DFT results

RhNiS4 (space group P21/c)
functional: r2SCAN meta-GGA
energy above hull: 48 meV/atom
cohesive energy: 4.10 eV/atom
states at Fermi level: 0.46 per eV per atom
unenhanced Sommerfeld coefficient: 6.54 mJ/(mol K²)
density: 5.19 g/cm³

MgTi4Zn5 (space group P4/mmm)
functional: r2SCAN meta-GGA
energy above hull: 22 meV/atom
cohesive energy: 3.00 eV/atom
states at Fermi level: 0.38 per eV per atom
unenhanced Sommerfeld coefficient: 9.0 mJ/(mol K²)
density: 5.76 g/cm³

Zr4ZnAlN2 (space group P-6m2)
functional: r2SCAN meta-GGA
energy above hull: 87 meV/atom
cohesive energy: 5.81 eV/atom
states at Fermi level: 0.34 per eV per atom
unenhanced Sommerfeld coefficient: 6.32 mJ/(mol K²)
density: 6.17 g/cm³

RhFeSrAs2 (space group I-4m2)
functional: r2SCAN meta-GGA
energy above hull: 37 meV/atom
cohesive energy: 4.26 eV/atom
states at Fermi level: 0.76 per eV per atom
unenhanced Sommerfeld coefficient: 8.95 mJ/(mol K²)
density: 6.62 g/cm³

Al2MgBa2 (space group C2/m)
functional: r2SCAN meta-GGA
energy above hull: 67 meV/atom
cohesive energy: 2.76 eV/atom
states at Fermi level: 0.69 per eV per atom
unenhanced Sommerfeld coefficient: 8.10 mJ/(mol K²)
density: 3.46 g/cm³

In2Zn3Y3 (space group Cmcm)
functional: r2SCAN meta-GGA
energy above hull: 56 meV/atom
cohesive energy: 3.19 eV/atom
states at Fermi level: 0.61 per eV per atom
unenhanced Sommerfeld coefficient: 11.52 mJ/(mol K²)
density: 6.30 g/cm³

In5AgLa6 (space group Cmmm)
functional: r2SCAN meta-GGA
energy above hull: 28 meV/atom
cohesive energy: 3.77 eV/atom
states at Fermi level: 0.82 per eV per atom
unenhanced Sommerfeld coefficient: 23.0 mJ/(mol K²)
density: 6.83 g/cm³

Pd4Mg4Sc3 (space group Immm)
functional: r2SCAN meta-GGA
energy above hull: 59 meV/atom
cohesive energy: 3.81 eV/atom
states at Fermi level: 0.55 per eV per atom
unenhanced Sommerfeld coefficient: 14.2 mJ/(mol K²)
density: 5.20 g/cm³

Rb3SrB2O6 (space group P-3m1)
functional: r2SCAN meta-GGA
energy above hull: 29 meV/atom
cohesive energy: 5.13 eV/atom
states at Fermi level: 0.46 per eV per atom
unenhanced Sommerfeld coefficient: 13.0 mJ/(mol K²)
density: 3.61 g/cm³

GaPtPd2 (space group P4/mbm)
functional: r2SCAN meta-GGA
energy above hull: 14 meV/atom
cohesive energy: 4.66 eV/atom
states at Fermi level: 0.63 per eV per atom
unenhanced Sommerfeld coefficient: 5.96 mJ/(mol K²)
density: 13.41 g/cm³
formation energy with spin-orbit coupling: -0.470 eV/atom

Co2MgGe (space group Fm-3m)
functional: r2SCAN meta-GGA
energy above hull: 130 meV/atom
cohesive energy: 3.79 eV/atom
states at Fermi level: 0.21 per eV per atom
unenhanced Sommerfeld coefficient: 2.00 mJ/(mol K²)
density: 7.32 g/cm³

YCo2BC (space group Cmcm)
functional: r2SCAN meta-GGA
energy above hull: 162 meV/atom
cohesive energy: 5.73 eV/atom
states at Fermi level: 0.56 per eV per atom
unenhanced Sommerfeld coefficient: 6.60 mJ/(mol K²)
density: 6.71 g/cm³

YbPd (space group Pnma)
functional: r2SCAN meta-GGA
energy above hull: 0.0 meV/atom
cohesive energy: 3.90 eV/atom
states at Fermi level: 2.11 per eV per atom
unenhanced Sommerfeld coefficient: 9.92 mJ/(mol K²)
density: 10.52 g/cm³
formation energy with spin-orbit coupling: -0.867 eV/atom
measured: YbPd (CsCl-type, Pm-3m): Sommerfeld coefficient 220 mJ/(mol K²) (polycrystal, residual C/T as T approaches 0 K, in magnetically ordered state, approximate, specific heat); YbPd (Pm-3m): formation enthalpy -132 kJ/mol (Knudsen effusion mass loss and mass spectrometry)

Sn3Ag2Y2 (space group Cmcm)
functional: r2SCAN meta-GGA
energy above hull: 65 meV/atom
cohesive energy: 3.90 eV/atom
states at Fermi level: 0.27 per eV per atom
unenhanced Sommerfeld coefficient: 4.41 mJ/(mol K²)
density: 7.36 g/cm³
formation energy with spin-orbit coupling: -0.507 eV/atom

SnGaPtCa (space group Amm2)
functional: r2SCAN meta-GGA
energy above hull: 15 meV/atom
cohesive energy: 4.28 eV/atom
states at Fermi level: 0.29 per eV per atom
unenhanced Sommerfeld coefficient: 2.72 mJ/(mol K²)
density: 8.44 g/cm³
formation energy with spin-orbit coupling: -0.802 eV/atom

Ba2Zn3Ga4Ge (space group P-4m2)
functional: r2SCAN meta-GGA
energy above hull: 63 meV/atom
cohesive energy: 2.77 eV/atom
states at Fermi level: 0.34 per eV per atom
unenhanced Sommerfeld coefficient: 8.0 mJ/(mol K²)
density: 6.21 g/cm³

Cs2AgAu (space group Amm2)
functional: r2SCAN meta-GGA
energy above hull: 24 meV/atom
cohesive energy: 2.08 eV/atom
states at Fermi level: 0.05 per eV per atom
unenhanced Sommerfeld coefficient: 0.44 mJ/(mol K²)
density: 5.64 g/cm³
formation energy with spin-orbit coupling: -0.146 eV/atom

In2Ba8Si (space group C2/m)
functional: r2SCAN meta-GGA
energy above hull: 30 meV/atom
cohesive energy: 2.69 eV/atom
states at Fermi level: 0.36 per eV per atom
unenhanced Sommerfeld coefficient: 9.3 mJ/(mol K²)
density: 4.54 g/cm³

PdCa (space group Cmcm)
functional: r2SCAN meta-GGA
energy above hull: 0.0 meV/atom
cohesive energy: 3.76 eV/atom
states at Fermi level: 0.30 per eV per atom
unenhanced Sommerfeld coefficient: 1.42 mJ/(mol K²)
density: 5.24 g/cm³

Ru5ScY2B2 (space group P4/mbm)
functional: r2SCAN meta-GGA
energy above hull: 66 meV/atom
cohesive energy: 6.07 eV/atom
states at Fermi level: 0.82 per eV per atom
unenhanced Sommerfeld coefficient: 19.4 mJ/(mol K²)
density: 8.48 g/cm³

Sn3Tl5Br12 (space group P-62m)
functional: r2SCAN+rVV10
energy above hull: 47 meV/atom
cohesive energy: 2.86 eV/atom
states at Fermi level: 0.38 per eV per atom
unenhanced Sommerfeld coefficient: 18.2 mJ/(mol K²)
density: 5.72 g/cm³
formation energy with spin-orbit coupling: -0.812 eV/atom

Sn6CaBa2 (space group P-3m1)
functional: r2SCAN meta-GGA
energy above hull: 106 meV/atom
cohesive energy: 3.40 eV/atom
states at Fermi level: 0.51 per eV per atom
unenhanced Sommerfeld coefficient: 10.80 mJ/(mol K²)
density: 5.87 g/cm³
formation energy with spin-orbit coupling: -0.543 eV/atom

GaNi4Sc5 (space group P4/mmm)
functional: r2SCAN meta-GGA
energy above hull: 15 meV/atom
cohesive energy: 4.66 eV/atom
states at Fermi level: 0.63 per eV per atom
unenhanced Sommerfeld coefficient: 14.9 mJ/(mol K²)
density: 5.43 g/cm³

CuPt5 (space group Cmmm)
functional: r2SCAN meta-GGA
energy above hull: 6 meV/atom
cohesive energy: 5.48 eV/atom
states at Fermi level: 0.89 per eV per atom
unenhanced Sommerfeld coefficient: 12.66 mJ/(mol K²)
density: 19.55 g/cm³
formation energy with spin-orbit coupling: -0.088 eV/atom